First-principles data

Crystal; Symmetry; Case; Functional; Remark; Result; experimental value
Y3VO5(OH)3; P21/m; (001) surface, ending in 2 O over 3 H, from the bulk band edges; r2SCAN+U; -; surface IP 3.79 eV; -
MgNiO2; P4/mmm; (001) surface, ending in NiO over MgO, from the bulk band edges; HSE06; -; surface IP 6.17 eV; -
GeBiSbTe4; -; sheet, strained +1.2% along both in-plane axes; LDA; doubtful; IP 5.43 eV; -
Zn4Ta2O9; P-3c1, trigonal; (10-10) surface plane, terminated by Zn2O2 over O, from the bulk band edges; r²SCAN; -; surface IP 6.54 eV; -
Sr3Co(CN)3; P6_3/m, hexagonal; (10-10) surface plane, terminated by N over Sr, from the bulk band edges; HSE06; -; surface IP 2.63 eV; -
LaSiTe3; P21/c; (011) surface; r2SCAN+rVV10; -; surface IP 5.11 eV; -
CaSb10O10S6; C2/c; (10-1) surface, ending in Sb over S, from the bulk band edges; HSE06; -; surface IP 5.40 eV; -
InSeCl (indium selenochloride); P2_1/c, monoclinic; (100) surface plane; r2SCAN+rVV10; -; surface IP 6.91 eV; -
Ca2Ta2O7 (calcium pyrotantalate); C2/m, monoclinic; (110) surface plane, terminated by O over O and Ca, from the bulk band edges; HSE06; -; surface IP 8.24 eV; -
MgPdF6; R-3, rhombohedral; (01-12) surface plane, terminated by F over 2 F, from the bulk band edges; r²SCAN; -; surface IP 9.71 eV; -
body-centered tetragonal niobium(IV) oxide; I4_1/a, tetragonal; (100) surface plane, terminated by O over O and Nb, from the bulk band edges; r²SCAN; -; surface IP 4.48 eV; -
BiSbS3; Pnma, orthorhombic; (103) surface plane, terminated by S (out of BiSbS) over Sb, BiS, S and S, from the bulk band edges; HSE06; -; surface IP 5.80 eV; -
monazite-type lanthanum orthoarsenate; -; (001) surface plane, terminated by O over 2 O, from the bulk band edges; r²SCAN; -; surface IP 7.91 eV; -
ZrSe2 (zirconium(IV) selenide); P6_3mc, hexagonal; sheet, 2-layer-thick film; HSE12; -; surface IP 6.37 eV; ZrSe2 (P-3m1): surface ionisation energy = 6.12 eV (single crystal, (001) face, photoemission)
Sb2Se3 (diantimony triselenide); R-3c, rhombohedral; (0001) surface plane, terminated by Sb over 3 Se, from the bulk band edges; r2SCAN+rVV10; -; surface IP 3.87 eV; Sb2Se3 (orthorhombic, Pbnm setting, Pnma): surface ionisation energy = 5.13 eV ((100) face, XPS valence band edge and secondary electron cut-off)
K4W2OCl10; I4/mmm, tetragonal; (114) surface plane, terminated by OCl2 (out of OCl4) over Cl, from the bulk band edges; HSE06; -; surface IP 5.70 eV; -
CdHg2S3; Imm2, orthorhombic; (100) surface plane, t_film = 8.3 Å; HSE06; -; surface IP 6.25 eV; -
rutile tin(IV) oxide; P4_2/mnm, tetragonal; (110) surface plane; r²SCAN; -; surface IP 7.68 eV; SnO2 (rutile, P42/mnm): surface ionisation energy = 8.5 eV
chalcopyrite ZnGeAs2; I-42d; (001) surface, ending in half a plane of As over ZnGe, from the bulk band edges; HSE06; -; surface IP 5.29 eV; -
BiZn2VO6; P-1, triclinic; (010) surface plane, terminated by O over ZnO, from the bulk band edges; HSE06; -; surface IP 7.90 eV; -
BaAgSbSe3; P2_1/m, monoclinic; (010) surface plane, t_film = 12.7 Å; PBEsol; -; surface IP 4.60 eV; -
AgCuZrTe3; C2/m, monoclinic; (20-1) surface plane; r2SCAN+rVV10; -; surface IP 5.00 eV; -
Zr2Pd2GaBi; I-42d, tetragonal; (101) surface plane, terminated by ZrBi over Pd and ZrGa, from the bulk band edges; HSE06; -; surface IP 4.23 eV; -
BaAu2S2; I41/amd; (103) surface, ending in half a plane of Au over S, from the bulk band edges; HSE06; -; surface IP 5.31 eV; -